Calculations on V2Te in P4/nmm with r²SCAN+rVV10 yield a density of 6.93 g/cm³.

Calculations on amorphous La50Bi39Hf11 oxide with r²SCAN+rVV10 (remark: a learned potential made the glass) yield a density of 7.39 g/cm³.

Calculations on amorphous Ta66Bi21Si13 oxide with r²SCAN+rVV10 (remark: a learned potential made the glass) yield a density of 7.153 g/cm³, a Young's modulus of 76.237 GPa, a mean coordination of the cations of 5.403, a mean bond length of 2.001 Å and a formation energy of -2.758 eV/atom.

With r2SCAN, we obtain for AlMg2Zn3Y3La3 in Imm2 a density of 5.009 g/cm³, a mean distance to the nearest neighbour of 3.193 Å, a lattice constant a of 5.284 Å, a lattice constant b of 15.96 Å, a lattice constant c of 7.508 Å and a mean distance from the Mg site to its 8 nearest neighbours of 3.283 Å.

With r2SCAN, we obtain for CuAu-I ordered InGaAs2 in P-4m2 a density of 5.44 g/cm³, an energy above competing phases of 24 meV/atom and a cohesive energy of 3.14 eV/atom.

With r2SCAN, we obtain for IrLa2 in R-3m a density of 7.89 g/cm³, a cohesive energy of 5.68 eV/atom and a states at Fermi level of 0.929 per eV per atom.

Calculations on TlLiBr4 in C2/m with rev-vdW-DF2 yield a density of 5.189 g/cm³, a mean distance to the nearest neighbour of 2.689 Å, a lattice constant a of 13.95 Å, a lattice constant b of 4.050 Å, a lattice constant c of 6.730 Å and a β of the conventional cell of 116.7 °.

With r2SCAN, we obtain for Ca3PdN in Pm-3m a density of 3.67 g/cm³, an energy above competing phases of 58 meV/atom, a cohesive energy of 3.78 eV/atom and a states at Fermi level of 0.47 per eV per atom.

With r²SCAN+rVV10, we obtain for In3Sc7S12 in C2/c a density of 3.61 g/cm³, an energy above competing phases of 20 meV/atom and a cohesive energy of 5.22 eV/atom.

With r2SCAN, we obtain for Ga3In2O6N in Pmma a density of 6.58 g/cm³, an energy above competing phases of 18 meV/atom and a cohesive energy of 4.66 eV/atom.

Calculations on amorphous Ta66Y21Al13 oxide with r²SCAN+rVV10 (remark: a learned potential made the glass) yield a density of 6.965 g/cm³, a Young's modulus of 98.524 GPa, a mean coordination of the cations of 5.865, a mean bond length of 2.044 Å and a formation energy of -3.223 eV/atom.

Calculations on glassy (Ta2O5)0.291(TiO2)0.397(SiO2)0.278(La2O3)0.033 with r²SCAN+rVV10 (remark: a learned potential made the glass) yield a density of 5.578 g/cm³, a Young's modulus of 89.812 GPa, a mean coordination of the cations of 5.337, a mean bond length of 1.931 Å and a formation energy of -3.118 eV/atom.

With r²SCAN+rVV10, we obtain for glassy In14Sb33Te53 (remark: a learned potential made the glass) a density of 5.950 g/cm³, a Young's modulus of 25.589 GPa, a mean coordination of 3.000, a mean bond length of 2.900 Å and a formation energy of -0.094 eV/atom.

Calculations on Fe2NiFr3O6 in P-3 with r²SCAN+U yield a density of 6.74 g/cm³ and an energy above competing phases of 26 meV/atom.

Calculations on LiVP2Se6 in C2 with r²SCAN+rVV10 yield a density of 4.33 g/cm³, an energy above competing phases of -22 meV/atom and a cohesive energy of 3.58 eV/atom.

With r2SCAN, we obtain for YMgAuO3 in P3 a density of 6.93 g/cm³, an energy above competing phases of 118 meV/atom and a cohesive energy of 5.50 eV/atom.

With r²SCAN+rVV10, we obtain for Sc5SbTe5 in C2/m a density of 5.50 g/cm³, an energy above competing phases of 25 meV/atom, a cohesive energy of 4.68 eV/atom and a states at Fermi level of 0.41 per eV per atom.

With r2SCAN, we obtain for Mn2Co3Ir in C2/m (no spin) a density of 12.23 g/cm³, a cohesive energy of 4.29 eV/atom and a states at Fermi level of 1.13 per eV per atom.

Calculations on Ga8Ta7MoF48 in P1 with r2SCAN yield a density of 4.62 g/cm³, an energy above competing phases of 88 meV/atom and a cohesive energy of 4.96 eV/atom.

In the lab, FeO (wüstite, NaCl type, Fm-3m) shows a density of 5.7 g/cm³ (iron-deficient Fe1-xO). With r²SCAN+U, we obtain for FeO in I41/acd a density of 4.95 g/cm³ and an energy above competing phases of 63 meV/atom.

Calculations on Dy4LiS5 in I4/m with r²SCAN+rVV10 yield a density of 6.70 g/cm³, an energy above competing phases of 5 meV/atom and a states at Fermi level of 0.27 per eV per atom.

Calculations on RhKSb in P4/nmm with r²SCAN+rVV10 yield a density of 5.51 g/cm³, an energy above competing phases of 40 meV/atom, a cohesive energy of 3.64 eV/atom and a states at Fermi level of 0.77 per eV per atom.

With r2SCAN, we obtain for cubic TcSrO3 a density of 6.24 g/cm³, an energy above competing phases of 10 meV/atom and a cohesive energy of 5.73 eV/atom.

Measurements on LaVO4 (I41/amd) find a = 7.457, c = 6.548 Å (powder). Calculations on tetragonal LaVO4 in I41/amd with PBEsol yield a density of 4.705 g/cm³, a mean distance to the nearest neighbour of 1.837 Å, a lattice constant a of 7.429 Å, a lattice constant c of 6.493 Å and a mean distance from La to its 8 nearest neighbours of 2.489 Å.

Calculations on glassy Ge18Te32Se50 with r²SCAN+rVV10 (remark: a learned potential made the glass) yield a density of 4.74 g/cm³.

Calculations on amorphous Bi60La25Nb15 oxide with r²SCAN+rVV10 (remark: a learned potential made the glass) yield a density of 7.234 g/cm³, a Young's modulus of 49.329 GPa, a mean coordination of the cations of 5.443, a mean bond length of 2.283 Å and a formation energy of -2.203 eV/atom.

Calculations on Ni5GeO4(BO3)2 in Pnma with r²SCAN+U yield a density of 5.46 g/cm³ and an energy above competing phases of -25 meV/atom.

Calculations on CuAgBaSi in R3m with r2SCAN yield a density of 6.017 g/cm³, a mean distance to the nearest neighbour of 2.723 Å, a lattice constant a of 4.337 Å, a lattice constant c of 17.12 Å and a mean distance from the Ag site to its 6 nearest neighbours of 2.632 Å.

With r2SCAN, we obtain for PbBaO2 in P4/mmm a density of 8.035 g/cm³, a mean distance to the nearest neighbour of 2.671 Å, a lattice constant a of 3.816 Å, a lattice constant c of 5.342 Å and a mean distance from the Pb site to its 6 nearest neighbours of 2.689 Å.

Calculations on HgF2·H2O in P2_1/c with r²SCAN+rVV10 yield a density of 7.00 g/cm³ and a cohesive energy of 3.01 eV/atom.

With HSE06, we obtain for GaHgN3O6 in R3 a density of 4.042 g/cm³, a mean distance to the nearest neighbour of 1.464 Å, a lattice constant a of 7.787 Å, a lattice constant c of 9.584 Å and a mean distance from the Ga site to its 6 nearest neighbours of 2.794 Å.

With r²SCAN+U, we obtain for ZnSr2TeO6 in R-3 a density of 6.13 g/cm³.